Computed values

| compound | symmetry | system | theory | volume per atom [A^3/atom] | experimental value |
|---|---|---|---|---|---|
| LiEu2Si3 | C2/m, no. 12 | - | r2SCAN | 21.7 | - |
| Hg2ZnS3 | Cmc21, no. 36 | - | r2SCAN+D3(BJ) | 23.2 | - |
| SrScPt2Cu | I-4m2, no. 119 | - | r2SCAN | 20.6 | - |
| TiSi3C4 | Cm, no. 8 | - | PBEsol | 11.0 | - |
| KLiBr2 | Cmcm | - | PET-MAD-S 1.6 (machine-learned potential) | 29.5 | - |
| BaCu4SnP2 | P4/mmm | - | r2SCAN | 19.0 | - |
| LuAlB2O6 | R-3, no. 148 | - | HSE06 | 9.5 | - |
| Tl3Tb2BiSe6 | C2/m, no. 12 | - | r2SCAN+rVV10 | 29.0 | - |
| BaCaMoF7 | P21/c, no. 14 | - | r2SCAN+U | 15.1 | - |
| SrGaN | P4/nmm | -2% uniaxial strain along [100] | HSE06 | 18.5 | - |
| Na2LiSn3N3 | Cmc21, no. 36 | - | r2SCAN+rVV10 | 16.7 | - |
| NbV2P | P42/n, no. 86 | - | r2SCAN | 14.1 | - |
| SnO | Fm-3m | - | PBEsol | 16.0 | SnO (P4/nmm): volume 17.48 Å³/atom (diffraction) |
| chalcopyrite LiInTe2 | - | - | B3LYP | 34.8 | - |
| CsSbTe2 | R3m | - | HSE06 | 39.4 | - |
| Cs2Nd2(SeO3)(TeO3)I4 | P1 | - | HSE06 | 29.4 | - |
| Zn2NHF2 | Cc, no. 9 | - | r2SCAN | 13.1 | - |
| Y3Au2Zn | P4/mmm, no. 123 | - | r2SCAN+SOC | 22.8 | - |
| Li4H16As3PC4O12 | P1, no. 1 | - | HSE06+D3 | 10.2 | - |
| NaIn3As2S2 | P-4m2, no. 115 | - | r2SCAN | 27.8 | - |
| Sc2TiSnO6 | P-3, no. 147 | - | r2SCAN+rVV10 | 13.6 | - |
| Li9Fe6V(PO4)8 | Pm, no. 6 | - | r2SCAN+U | 10.3 | - |
| Ca4PBiCl2 | P2/m, no. 10 | - | LDA | 26.1 | - |
| NiIrSe6 | P-1, no. 2 | - | r2SCAN | 23.0 | - |
| Rb3ZnBr5 | Pnma, no. 62 | - | r2SCAN+rVV10 | 34.2 | - |
| (YxDy1−x)2O3 (x = 0.75) | Ia-3, no. 206 | randomly mixed alloy | r2SCAN | 14.9 | - |
| PtAs | P-3m1, no. 164 | - | r2SCAN | 19.4 | - |
| Ba8Bi3PI4 | R-3m, no. 166 | - | r2SCAN+rVV10 | 44.6 | - |
| Rb2ScU2S6 | C2/m | - | r2SCAN+rVV10 | 28.9 | - |
| In2TiF6 | P-3m1 | - | r2SCAN+U | 16.1 | - |
| Ce8Re13B12 | R-3m | - | r2SCAN | 14.3 | - |
| In4AlPAs4 | Imm2, no. 44 | - | PBEsol | 26.4 | - |